Computed values

Within r2SCAN, WMnP2 (space group P63/mmc) is found to have a bulk elastic modulus of 150 GPa. WC-type NbN (space group P-6m2) was studied in r2SCAN, where its mean atomic volume equals 10.9 A^3/atom. Experiment gives NbN (P-6m2) a volume of 10.44 Å³/atom (diffraction). C22H26Br2N2O2 (space group P-1, #2) was studied in r2SCAN+rVV10, where its ⟨V_Bader⟩(C) equals 9.0 Å3, its ⟨V_Bader⟩(H) equals 6.3 Å3, its ⟨V_Bader⟩(O) equals 16.7 Å3, its ⟨V_Bader⟩(N) equals 14.4 Å3 and its ⟨V_Bader⟩(Br) equals 37.8 Å3. Conduction electrons in stillwellite-type strontium boroarsenate was studied in r2SCAN with spin–orbit coupling, where its thermoelectric power (TEP) at 900 K with doping of 1e+18 per cubic centimetre equals -557 uV/K, its thermoelectric power (TEP) at 900 K with doping of 1e+19 per cubic centimetre equals -360 uV/K and its thermoelectric power (TEP) at 900 K with doping of 1e+20 per cubic centimetre equals -175 uV/K.